Computed values

Within r2SCAN, NbAgIn2 in No. 123 is found to have a hull distance of 81 meV/atom, an E_coh of 3.55 eV/atom, a N(E_F) of 0.25 per eV per atom, a band value of the electronic specific heat coefficient of 2.32 mJ/(mol K²) and a D_calc of 9.23 g/cm^3.
Within r2SCAN, La6Ni2Ga in No. 71 is found to have a hull distance of 15 meV/atom, an E_coh of 4.26 eV/atom, a N(E_F) of 0.77 per eV per atom, a band value of the electronic specific heat coefficient of 16.20 mJ/(mol K²) and a D_calc of 6.56 g/cm^3.
Within r2SCAN+rVV10, (La2O3)0.361(HfO2)0.313(ZrO2)0.231(SiO2)0.095 glass (remark: a learned potential made the glass) is found to have a lattice vibrational entropy at 300 K of 2.74 k_B per atom and an E_ZPE of 60.8 meV/atom.
Within r2SCAN, quasi-harmonic to first order, at constant pressure, with the electrons' part, if any, orthorhombic perovskite SmScO3 is found to have a C_p(300 K) from r2SCAN of 101.0 J/(mol K).
VW2N3 in P-62c was studied in PBEsol+DMFT, where its electronic specific heat coefficient equals 8.814 mJ/(mol K²).
Within r2SCAN, TiTaMo in P3m1 is found to have a hull distance of 40 meV/atom, an E_coh of 6.18 eV/atom, a N(E_F) of 1.02 per eV per atom, a band value of the electronic specific heat coefficient of 7.20 mJ/(mol K²), a D_calc of 10.75 g/cm^3 and a DFT+SOC formation energy of -0.095 eV/atom.
As measured, Mo (Im-3m) has a Grüneisen parameter of 1.45 (295 K, from tabulated expansion), a heat capacity of 23.8 J/(mol K) (polycrystal, 290 K, Bunsen ice calorimeter) and a standard entropy of 6.83 cal/(mol K) (298 K, low-temperature calorimetry). As measured, Mo (bcc, Im-3m) has a linear thermal expansion coefficient of 4.8 10⁻⁶/K (273 to 373 K). Within PET-OMAD-S (machine-learned potential), A15 Mo is found to have a min. optical phonon freq. at Γ (imag. as negative) of 125.7 cm-1, an average linear thermal expansion coefficient at 300 K of 5.411 10⁻⁶/K, a Grüneisen γ(300 K) of 1.682, a heat capacity at constant pressure (300 K) of 23.56 J/(mol K) and a standard entropy at 298.15 K of 30.52 J/(mol K).
Within PBEsol+DMFT, Co4ZrTaSi4 in No. 65 is found to have an electronic specific heat coefficient of 12.08 mJ/(mol K²).
Within r2SCAN, W5N6 in No. 193 is found to have a hull distance of 10 meV/atom, an E_coh of 6.74 eV/atom, a N(E_F) of 0.07 per eV per atom, a band value of the electronic specific heat coefficient of 1.8 mJ/(mol K²), a D_calc of 14.41 g/cm^3 and a DFT+SOC formation energy of -0.482 eV/atom.
NiFeTeO6 in P42nm was studied in r2SCAN+U, where its constant-volume heat capacity at 50 K equals 14.4 J/(mol K), its constant-volume heat capacity at 100 K equals 57.6 J/(mol K), its constant-volume heat capacity at 200 K equals 127.8 J/(mol K), its constant-volume heat capacity at 298 K equals 166.5 J/(mol K), its constant-volume heat capacity at 600 K equals 207.0 J/(mol K) and its constant-volume heat capacity at 1000 K equals 217.8 J/(mol K).
HfW2O6 in No. 14 was studied in PET-MAD, harmonic, on a structure that the potential relaxed and DFT didn't, where its edge ratio ν_high/ν_low of the lowest-lying vibrational band gap predicted by an ML potential (1 for a gapless spectrum) equals 1.04, its zero-point energy from a machine-learned potential equals 68.1 meV/atom and its vibrational entropy at 298 K by a learned potential equals 166.5 J/(mol K).
Within PBEsol+DMFT, CrIr4 in No. 87 is found to have an electronic specific heat coefficient of 13.470 mJ/(mol K²).
Ag5Au2Ge in No. 55 was studied in r2SCAN, where its hull distance equals 78 meV/atom, its E_coh equals 3.11 eV/atom, its N(E_F) equals 0.31 per eV per atom, its band value of the electronic specific heat coefficient equals 5.84 mJ/(mol K²), its D_calc equals 12.02 g/cm^3 and its DFT+SOC formation energy equals 0.025 eV/atom.
Within r2SCAN+rVV10, Sr2GeSbAs in No. 11 is found to have a hull distance of 103 meV/atom, an E_coh of 3.66 eV/atom, a N(E_F) of 0.12 per eV per atom, a band value of the electronic specific heat coefficient of 1.40 mJ/(mol K²), a D_calc of 4.69 g/cm^3 and a DFT+SOC formation energy of -0.900 eV/atom.
Within r2SCAN+rVV10, Zn5Te4Se in P3m1 is found to have an entropy of lattice vibrations at 50 K of 66 J/(mol K), an entropy of lattice vibrations at 100 K of 164 J/(mol K), an entropy of lattice vibrations at 200 K of 308 J/(mol K), an entropy of lattice vibrations at 298 K of 402 J/(mol K), an entropy of lattice vibrations at 600 K of 573 J/(mol K) and an entropy of lattice vibrations at 1000 K of 699 J/(mol K).
Within PBEsol+DMFT, L12 TiIr3 in No. 221 (under 8 GPa pressure) is found to have an electronic specific heat coefficient of 6.692 mJ/(mol K²).